First-principles data

In4YLa (Amm2) / DFT-r2SCAN / average volume per atom: 27.3 A^3/atom
AlIn2Mg3 (Cmmm) / DFT-r2SCAN / average volume per atom: 21.4 A^3/atom
Fe4GdB (P6/mmm) / DFT-r2SCAN / average volume per atom: 13.2 A^3/atom
In2CaP2 (R-3m) / DFT-PBEsol / average volume per atom: 24.3 A^3/atom; vs measured: In2CaP2 (P63/mmc): volume 24.39 Å³/atom (90 K, diffraction)
Zn2AgLa (Fm-3m) / rSCAN / average volume per atom: 20.7 A^3/atom
MgLaCaSbO6 (Pc) / r2SCANh / average volume per atom: 12.2 A^3/atom
MoTaC2 (P-6m2), 3/3 superlattice / DFT-PBEsol / average volume per atom: 10.7 A^3/atom
AlCu2Y (Fm-3m) / DFT-r2SCAN / average volume per atom: 16.6 A^3/atom
TaAl (P63/mmc) / MS-B86bl / average volume per atom: 17.0 A^3/atom
Ag2CdGeSSe3 (Aem2) / PET-OMAD-S (machine-learned potential) / average volume per atom: 24.8 A^3/atom
Bi2CaO4 (I4/mmm) / r2SCAN+rVV10 / average volume per atom: 16.5 A^3/atom
monoclinic thorium dicarbide / DFT-r2SCAN / average volume per atom: 15.7 A^3/atom; vs measured: volume 14.69 Å³/atom (diffraction)
MnNa3Cs3Cl8 (R-3m) / r2SCAN+U+rVV10 / average volume per atom: 30.3 A^3/atom
Pb2PtCaO6 (Cmmm), pressure: 7.5 GPa / optB88-vdW / average volume per atom: 14.1 A^3/atom
hexagonal cadmium telluride, uniaxially strained by +0.5% along [0001] / bond-order (force field) / average volume per atom: 34.2 A^3/atom; vs measured: unstrained CdTe (F-43m): volume 34.01 Å³/atom (diffraction)
rock-salt titanium nitride (Fm-3m) / DFT (LDA) / average volume per atom: 9.1 A^3/atom; vs measured: volume 9.49 Å³/atom (diffraction)
orthorhombic barium bromide (Pnma) / DFT-r2SCAN / average volume per atom: 34.5 A^3/atom; vs measured: volume 33.90 Å³/atom (diffraction)
HfAg3NaTe4 (P-43m), uniaxially strained by +2.4% along [001] / DFT-r2SCAN / average volume per atom: 32.8 A^3/atom
Na2CN2 (disodium cyanamide) (C2/m) / DFT-r2SCAN / average volume per atom: 12.7 A^3/atom
CdCuCsSeS (C2/m) / DFT-HSE06 / average volume per atom: 29.6 A^3/atom
MnPrGeO5 (P-1) / r2SCAN+U / average volume per atom: 12.6 A^3/atom
KYTe2O6 (Pnma) / vdW-DF2 / average volume per atom: 18.9 A^3/atom; vs measured: volume 17.39 Å³/atom (298 K, diffraction)
Zn4AuLa (Cmcm) / DFT-r2SCAN / average volume per atom: 19.2 A^3/atom
Co2Mo2W (I4mm) / EAM (force field) / average volume per atom: 14.2 A^3/atom
PuAg2Cs3Br9 (P-3m1) / r2SCAN+rVV10 / average volume per atom: 34.4 A^3/atom
Sc2RuGa3 (R-3m) / DFT-r2SCAN / average volume per atom: 16.6 A^3/atom
Au3GaBi2 (Imm2) / DFT-r2SCAN / average volume per atom: 22.3 A^3/atom
SnIn2I8 (C2/m) / r2SCAN+rVV10 / average volume per atom: 43.4 A^3/atom
Sr2Nb2O7 (strontium pyroniobate) (Cmcm) / DFT-r2SCAN / average volume per atom: 14.0 A^3/atom; vs measured: Sr2Nb2O7 (Cmc21): volume 13.58 Å³/atom (diffraction)
Zn23Y6P (Fm-3m) / DFT-r2SCAN / average volume per atom: 16.9 A^3/atom
IrHfBa2O6 (P-3m1) / DFT-r2SCAN / average volume per atom: 14.2 A^3/atom
Ni2Co2RuSi10 (R3m), (0001) plane strained biaxially by -3.6% / DFT-PBEsol / average volume per atom: 12.6 A^3/atom